Calculated properties

At the DFT-r2SCAN level, Mg2NiSn2 (space group I4_1/amd) shows an E_above_hull of 81 meV atom⁻¹, a cohesion energy of 3.08 eV atom⁻¹, a DOS at E_F of 0.40 per eV per atom, a band-structure Sommerfeld coefficient γ_band of 4.75 mJ/(mol K²), a density ρ of 5.46 g/cm³ and a ΔH_f (incl. SOC) of -0.161 eV atom⁻¹.
At the DFT-r2SCAN level, Pt3Zn4 (space group R-3m) shows an E_above_hull of 64 meV atom⁻¹, a cohesion energy of 3.79 eV atom⁻¹, a DOS at E_F of 0.33 per eV per atom, a band-structure Sommerfeld coefficient γ_band of 5.39 mJ/(mol K²), a density ρ of 13.09 g/cm³ and a ΔH_f (incl. SOC) of -0.490 eV atom⁻¹.
According to r2SCAN+rVV10, Hg3TeSe2 (space group Cc) has an E_above_hull of 21 meV atom⁻¹, a cohesion energy of 1.89 eV atom⁻¹, a DOS at E_F of 0.006 per eV per atom, a band-structure Sommerfeld coefficient γ_band of 0.090 mJ/(mol K²), a density ρ of 7.97 g/cm³ and a ΔH_f (incl. SOC) of -0.216 eV atom⁻¹.
According to r2SCAN+rVV10, La6As5S (space group C2/m) has an E_above_hull of 0.0 meV atom⁻¹, a cohesion energy of 5.61 eV atom⁻¹, a DOS at E_F of 0.21 per eV per atom, a band-structure Sommerfeld coefficient γ_band of 5.9 mJ/(mol K²) and a density ρ of 5.97 g/cm³.
At the DFT-r2SCAN level, La10MgGa9O30 (space group P-1) shows an E_above_hull of 19 meV atom⁻¹, a cohesion energy of 5.99 eV atom⁻¹, a DOS at E_F of 0.35 per eV per atom, a band-structure Sommerfeld coefficient γ_band of 41.5 mJ/(mol K²) and a density ρ of 7.07 g/cm³.
At the DFT-r2SCAN level, ZrB12 (space group Fm-3m) shows an E_above_hull of 17 meV atom⁻¹, a cohesion energy of 6.38 eV atom⁻¹, a DOS at E_F of 0.10 per eV per atom, a band-structure Sommerfeld coefficient γ_band of 2.9 mJ/(mol K²) and a density ρ of 3.63 g/cm³. When it is measured, the Sommerfeld coefficient is 4.4 mJ/(mol K²) (at low temperatures, from the heat capacity, on a single crystal) and the density is 3.63 g/cm³ (cubic, from X-rays).
At the DFT-r2SCAN level, Sr2Pd6GaAs (space group R-3m) shows an E_above_hull of 68 meV atom⁻¹, a cohesion energy of 4.07 eV atom⁻¹, a DOS at E_F of 0.11 per eV per atom, a band-structure Sommerfeld coefficient γ_band of 2.6 mJ/(mol K²) and a density ρ of 7.53 g/cm³.
According to DFT-r2SCAN, La8MgAl7O24 (space group Pm-3m) has an E_above_hull of 31 meV atom⁻¹, a cohesion energy of 6.68 eV atom⁻¹, a DOS at E_F of 0.35 per eV per atom, a band-structure Sommerfeld coefficient γ_band of 32.8 mJ/(mol K²) and a density ρ of 6.44 g/cm³.
According to DFT-r2SCAN, BaZn2 (space group C2/c) has an E_above_hull of 25 meV atom⁻¹, a cohesion energy of 1.86 eV atom⁻¹, a DOS at E_F of 0.54 per eV per atom, a band-structure Sommerfeld coefficient γ_band of 3.81 mJ/(mol K²) and a density ρ of 5.76 g/cm³.
At the r2SCAN+rVV10 level, GdMnBr (space group P-3m1) shows an E_above_hull of 52 meV atom⁻¹, a cohesion energy of 4.05 eV atom⁻¹, a DOS at E_F of 0.27 per eV per atom, a band-structure Sommerfeld coefficient γ_band of 1.89 mJ/(mol K²) and a density ρ of 6.29 g/cm³.
According to DFT-r2SCAN, Ca2Pd7P4 (space group Pmn2_1) has an E_above_hull of 24 meV atom⁻¹, a cohesion energy of 4.39 eV atom⁻¹, a DOS at E_F of 0.47 per eV per atom, a band-structure Sommerfeld coefficient γ_band of 14.4 mJ/(mol K²) and a density ρ of 7.31 g/cm³.
According to r2SCAN+U, Sr3Co2RuO9 (space group P1) has an E_above_hull of 26 meV atom⁻¹, a DOS at E_F of 0.39 per eV per atom, a band-structure Sommerfeld coefficient γ_band of 13.8 mJ/(mol K²) and a density ρ of 5.80 g/cm³.